DFT results

Rb2AgTaS4 (Fddd), electrons
functional: r2SCAN with spin–orbit coupling
thermopower S with 1e+18 carriers/cm³ at 600 K: -755 uV/K
thermopower S with 1e+19 carriers/cm³ at 600 K: -557 uV/K
thermopower S with 1e+20 carriers/cm³ at 600 K: -358 uV/K
thermopower S with 1e+21 carriers/cm³ at 600 K: -160 uV/K

MoMnSe4 (P-6m2, no. 187), at 300 kelvin
functional: r2SCAN+rVV10
κ_L,a: 41 W/(m K)
b-direction phonon thermal conductivity k_ph: 41 W/(m K)
κ_L along c: 2.3 W/(m K)

TaLa3O7 (Cmmm, no. 65)
functional: r2SCAN
volume: 15.4 Å^3/atom

CaB8O15H4 (P2_1, no. 4)
functional: r2SCAN
nearest-neighbour bond length d(H–O): 0.98 Å
nearest-neighbour bond length d(B–O): 1.36 Å
nearest-neighbour bond length d(Ca–O): 2.48 Å

barium orthoplumbate (110) (I4/mmm)/copper indium diselenide (103) (I-42d) stack
functional: r2SCAN+rVV10
ideal work of separation: 1.05 J/m2
shortest nearest-neighbor distance across the interface: 2.00 Å
interfacial dipole shift: -0.460 eV

Ag2CuPd3O6 (P2/m, no. 10)
functional: LDA
formation enthalpy: -0.68 eV/atom

PrMg(111) (Pm-3m) on indium monoselenide (0001) (P6_3/mmc)
functional: r2SCAN+rVV10 with HSE06 band edges
remark: this method failed a lab check: a barrier's change between two metals on one substrate; 4f levels left out
electron injection barrier: 0.55 eV
hole injection barrier: 0.57 eV

AlCdAsSe (Pmm2, no. 25)
functional: r2SCAN+rVV10
total magnetic moment per atom: 0.00 μ_B/atom

AlTa2Ti (P4/mmm, no. 123)
functional: r2SCAN
unscreened intraband plasma energy: 4.03 eV
minimum unscreened plasma energy over polarizations: 3.63 eV
lowest-energy plasmon: 19.22 eV
−Re(ε)/Im(ε) at a wavelength of 633 nm: 0.09
solar-weighted absorptance of an optically thick sample: 40 %
visible transmittance T_vis at a film thickness of 10 nm: 21 %

LaPt2(100) (Fd-3m)/cobalt(100) (Fm-3m) stack
functional: r2SCAN+rVV10
ideal work of separation: 3.04 J/m2
shortest nearest-neighbor distance across the interface: 2.49 Å
Φ(LaPt2) − Φ(Co): -0.500 eV

VNbTiN3 (Cm, no. 8)
functional: PET-OMAD-S (machine-learned potential)
formation enthalpy: -1.45 eV/atom

alpha-tetrafluoromethane, at 2 GPa
functional: HSE06+D3
lattice parameter along the a axis: 8.121 Å
unit-cell parameter b: 4.051 Å
lattice constant c: 7.873 Å
density ρ: 2.576 g/cc
average nearest-neighbor distance: 1.324 Å
shortest C nearest-neighbour distance: 1.323 Å
observed: CF4 (C2/c): a = 8.435, b = 4.32, c = 8.48 Å (diffraction, on the paper's own axes)